r2SCAN + SOC predicts that p-type carriers in klockmannite cupric selenide (No. 194) (remark: The undoped crystal's own electrons and holes change the coefficient by 10 μV/K or more up to 10²¹ per cm³ at 300 K, up to 10²¹ at 600 K and up to 10²¹ at 900 K, and the second set's often at heavier doping and lower temperature too. Those values hang on the overlap, and on giving electrons and holes the same relaxation time. r2SCAN can close a real gap) has a Seebeck coefficient at 900 K (doping 1e+18 per cm³) of 25 μV/K, a Seebeck coefficient at 900 K (doping 1e+19 per cm³) of 25 μV/K, a Seebeck coefficient at 900 K (doping 1e+20 per cm³) of 24 μV/K and a Seebeck coefficient at 900 K (doping 1e+21 per cm³) of 21 μV/K.
r2SCAN+rVV10 predicts that C8H6BrN (P-1) has an energy of formation of 0.0 eV/atom.
PET-OMat-S (machine-learned potential) predicts that Ba2IrScO6 (Fm-3m) has a shear modulus (Hill average) of 84.84 GPa, a Young's modulus (Hill average) of 213.5 GPa, an elastic constant C11 of 268.7 GPa, an elastic constant C12 of 86.17 GPa, an elastic constant C44 of 80.81 GPa and a Poisson's ratio (Hill average) of 0.258.
rSCAN gives permingeatite (Cu3SbSe4) (ε_[001] = +2%, uniaxial) a density of states within about 0.2 eV of the Fermi level of 0.258 states/eV per atom.
Experiment gives RbCoF3 (phase not stated) an ordered moment of 3 μB (for Co, 4.2 K). HSEsol predicts that RbCoF3 (rubidium cobalt trifluoride) (No. 221) has a spin moment of Co of 2.64 μB.
Experiment gives SO3 (Pna21) a volume of 14.34 Å³/atom (diffraction). PET-OMAD-S+D3(BJ) (machine-learned potential) predicts that SO3 (sulfur(VI) oxide) (No. 52) has a volume of 8 Å³/atom.
DFT (r2SCAN) predicts that the In3Au3Sr (010) surface (No. 59) (terminated by SrAuIn over In) has a work function of 3.4 eV.
r2SCAN shifted to the HSE06 gap predicts that warwickite-type MgScO4B has a refractive index at 589 nm (along a) of 1.79, a refractive index at 589 nm (along b) of 1.78 and a refractive index at 589 nm (along c) of 1.80.
r2SCAN+U gives CuCdPdO4 (Imma) a mean Bader basin volume (Cu) of 9.8 Å³, a mean Bader basin volume (Cd) of 16.5 Å³, a mean Bader basin volume (Pd) of 11.0 Å³ and a mean Bader basin volume (O) of 11.8 Å³.
DFT (r2SCAN) gives BaAs (No. 2) a volume of 34 Å³/atom.
DFT (r2SCAN) gives Cu3BiSr2O6 (No. 123) an electron density of states mass of 2.2 m_e, an effective density of conduction states at 300 K of 8e+19 per cm³, a distance to the next conduction band of its spin of 0.00 eV, a hole mass of 5.2 m_e, a hole density of states mass of 12 m_e and an effective density of valence states at 300 K of 9.9e+20 per cm³.
r2SCAN+rVV10 predicts that Ag4Cl6F (No. 5) has a volume of 23 Å³/atom.
DFT (r2SCAN) gives Al9ZnBa6 (No. 156) a volume of 29 Å³/atom.
DFT (r2SCAN) predicts that InV3O9 (C2/c) has a highest polar longitudinal frequency of 1044 cm-1.
DD-RSH-CAM gives a P atom occupying a Si lattice site (P_Si) in chalcopyrite BeSiAs2 (No. 122) a transition level above valence band (+1/0) of 1.37 eV and a transition level below conduction band (+1/0) of 0.31 eV.
PBEsol+U predicts that HfZrCo2As2 (P-4m2) (remark: doubtful) has a mean electron mass of 0.50 m_e.
Experiment gives NiFe (P4/mmm) a volume of 11.49 Å³/atom (diffraction). DFT (PBEsol) gives L10 NiFe (P4/mmm) a volume of 11 Å³/atom.
DFT (r2SCAN) gives CuCaF5 (No. 14) a net moment of 0.0 μB/atom.
DFT (r2SCAN) predicts that InAg2CuBa (No. 107) (ε_[001] = +3%, uniaxial) has a lattice constant a of 4.894 Å, a lattice constant c of 10.23 Å, a density of 7.202 g/cm³, a mean distance to the nearest neighbour of 2.828 Å, a shortest distance from Cu to its first shell of neighbours of 2.658 Å and a longest distance from Cu to its first shell of neighbours of 2.671 Å.
hybrid DFT (HSE06) gives ScCdKBr6 (No. 163) a calculated least direct gap of 4.28 eV, a calculated band gap with spin-orbit coupling of 4.14 eV and a calculated least direct gap with spin-orbit coupling of 4.14 eV.
DFT (r2SCAN) predicts that Ca3Al2 (P42/mnm) has a volume of 29 Å³/atom.
DFT (r2SCAN) gives KGaS2 (potassium gallium disulfide) (No. 15) an energy above hull of 0.0 meV/atom, a cohesive energy of 3.64 eV/atom and a density of 2.88 g/cm³.
DFT (r2SCAN) gives hexagonal dipalladium silicide a bulk modulus of 192 GPa.
Measurements on P5N5Br10 (Pnma) find a refractive index of 1.812 (single crystal, greatest principal value). r2SCAN+rVV10 shifted to the HSE06 gap predicts that P5N5Br10 (No. 2) has a refractive index at long wavelengths of 1.86, an electronic permittivity of 3.47, a refractive index at 589 nm of 1.91, a birefringence at long wavelengths of 0.111, a birefringence at 589 nm of 0.122 and a Abbe number of 29.
DFT (r2SCAN) gives InRhPr (No. 189) a plasma energy of 3.4 eV, a root mean square Fermi speed of 0.37 ×10⁶ m/s, a coupling weighted logarithmic mean phonon energy of 9.6 meV, a coupling weighted root mean square phonon energy of 11 meV, a lambda times mean square phonon energy of 81 meV² and a phonon energy below which half of lambda lies of 11 meV.
r2SCAN+U predicts that rhombohedral lanthanum iron oxide has a field gradient Vzz (O) of 3.54 ×10²¹ V/m², a field gradient's asymmetry (O) of 0.45, a quadrupole coupling size (O) of 2.19 MHz and a highest NQR line (O) of 0.633 MHz.
DFT (r2SCAN) gives ZrMgY2O (No. 123) a field gradient Vzz (Zr) of -6.81 ×10²¹ V/m², a field gradient's asymmetry (Zr) of 0.00, a quadrupole coupling size (Zr) of 29.0 MHz, a highest NQR line (Zr) of 8.70 MHz, a field gradient Vzz (O) of 0.05 ×10²¹ V/m² and a field gradient's asymmetry (O) of 0.00.
DFT (r2SCAN) predicts that Pt2CoMn (No. 123) has an elastic constant (C11) of 262 GPa, an elastic constant (C12) of 151 GPa, an elastic constant (C13) of 155 GPa, an elastic constant (C33) of 282 GPa, an elastic constant (C44) of 114 GPa and an elastic constant (C66) of 136 GPa.
DFT (r2SCAN) gives RuRb3OF5 (No. 107) a calculated least direct gap of 1.56 eV.
DFT (r2SCAN) gives Al4GaPd3La2 (No. 115) a permittivity at 633 nm (ε1) of -5.8 and a permittivity at 633 nm (ε2) of 15.
DFT (r2SCAN) predicts that V2PdGa (P4/mmm) has a quadrupole coupling size (Pd) of 173 MHz, a highest NQR line (Pd) of 52.0 MHz, a field gradient Vzz (Ga) of -4.97 ×10²¹ V/m², a field gradient's asymmetry (Ga) of 0.00, a quadrupole coupling size (Ga) of 20.5 MHz and a highest NQR line (Ga) of 10.3 MHz.
DFT (r2SCAN) predicts that scheelite-type sodium rhenate(VII) has an electron Frohlich coupling of 7.02, a hole Frohlich coupling of 7.70 and a mean longitudinal polar phonon of 38 meV.